Calculated properties

r2SCAN+U run on GaMnYO₅ in No. 55 finished: energy above the hull (EAH) = 0.0 meV/atom, D_calc = 5.59 g/cm^3
r²SCAN run on (010) TeO₂ surface in No. 46, O-terminated, with TeO₂ beneath, from the bulk band edges finished: surface electron affinity (EA) = 3.92 eV
r2SCAN+rVV10 run on ZnSiAs₂(100) (I4̄2d)/InGaP₂(001) (P4̄m2) [zincblende (100)] interface, lattice match 4 finished: d_min across the interface = 2.33 Å, interface dipole Δ = -0.36 eV
r2SCAN+rVV10 run on CdTl₃Li₃Cl₈ in No. 166 finished: conduction-band effective mass = 0.44 m0
r2SCAN+SOC run on RhBiSe in No. 198 (remark: The undoped crystal's own electrons and holes change the coefficient by 10 μV/K or more up to 10¹⁸ per cm³ at 300 K, up to 10¹⁹ at 600 K and up to 10²⁰ at 900 K, and the second set's often at heavier doping and lower temperature too. Those values hang on the gap, and on giving electrons and holes the same relaxation time. r2SCAN usually makes a gap too narrow. HSE06 gives these bands a gap of 0.54 eV) finished: S (undoped, 300 K) = 236 uV/K, S (undoped, 600 K) = 109 uV/K, S (undoped, 900 K) = 47 uV/K
PET-OMAD-S+D3(BJ) (machine-learned potential) run on ordered Cd₀.₄Zn₀.₆Se₀.₂Te₀.₈ in No. 160 finished: lowest zone-centre optic mode frequency (negative when imaginary) = 23.22 cm-1, average lattice thermal conductivity at 300 K = 3.610 W/(m·K), κL (⊥ c, 300 K) = 3.993 W/(m·K), average lattice thermal conductivity of the isotopically pure crystal at 300 K = 3.674 W/(m·K)
r2SCAN+U run on orthorhombic perovskite CoNdO₃ (remark: without LO-TO splitting) finished: highest-frequency Γ mode without LO–TO splitting = 705 cm-1
HSE run on Ba₆AsSe₃S₂ in No. 12 finished: calculated direct band gap = 1.19 eV
HSE06+SOC run on HfSc₂MgN₄ in No. 10, p-type carriers finished: peak τ-scaled power factor σS²/τ at 300 K under the constraint abs(S) ≥ 100 μV K⁻¹ = 8.1 ×10¹⁰ W/(m K² s)
r²SCAN run on Zn₆Ag₆Y in No. 71 finished: plasma frequency = 5.01 eV, rms band velocity at the Fermi level = 6.73 ×10⁵ m/s, ρ0λ product = 14.6 ×10⁻¹⁶ Ω m², min. plasma freq. = 4.75 eV, largest principal value of ωp = 5.44 eV, ρλ along the most favorable axis = 12.2 ×10⁻¹⁶ Ω m²
PET-OMAD-S (machine-learned potential) run on MgPb2Sn2S5 in R3m (remark: without LO-TO splitting) finished: highest-frequency Γ mode without LO–TO splitting = 284 cm-1
r2SCAN+D4 run on Al₂Se₃ in No. 166 finished: exfoliation energy per unit area = 14.6 meV Å⁻², exfoliation energy excluding the vdW contribution = 2.87 meV Å⁻²
r2SCAN with HSE06's shift run on amorphous Ge9Te84S7 (remark: a learned potential made the glass) finished: index of refraction at 1550 nm = 4.536
r²SCAN run on In₂Al₄As₅Bi in No. 156, -1.5% equibiaxial strain in (0001) finished: cell volume per atom = 25.5 Å³ per atom
r2SCAN+SOC run on C₆H₃KN₂O₄ in No. 9, CB electrons finished: Seebeck coefficient α for a doping density of 1e+18/cm³ at 900 K = -746 uV/K, Seebeck coefficient α for a doping density of 1e+19/cm³ at 900 K = -547 uV/K, Seebeck coefficient α for a doping density of 1e+20/cm³ at 900 K = -349 uV/K, Seebeck coefficient α for a doping density of 1e+21/cm³ at 900 K = -152 uV/K
r2SCAN+U run on MoCaO₃ in No. 14 finished: cell volume per atom = 12.0 Å³ per atom; vs observed: MoCaO3 (Pnma): volume 11.84 Å³/atom (diffraction)